Calculated properties

1. Fe4Zn3 (space group I4/mmm): r2SCAN V/N 13 Å³ per atom
2. PbTaSe2 (space group #187): vdW-DF2 V/N 27 Å³ per atom; vs experiment: volume 23.96 Å³/atom (diffraction)
3. CsMgFe2Cl8 (space group #2): r²SCAN+U+rVV10 V/N 28 Å³ per atom
4. AgAlSeTe (space group #9): r²SCAN+SOC V/N 28 Å³ per atom
5. CaNi2GeAs (space group I4mm): r2SCAN V/N 16 Å³ per atom
6. Ti3MoC3N (space group #160), -0.75% (10-10) biaxial strain: PET-MAD-S 1.6 (machine-learned potential) V/N 10 Å³ per atom
7. Hf3Fe4In (space group R-3m): vdW-DF2 V/N 16 Å³ per atom
8. Sr2CdSb2 (space group #36): vdW-DF-cx V/N 33 Å³ per atom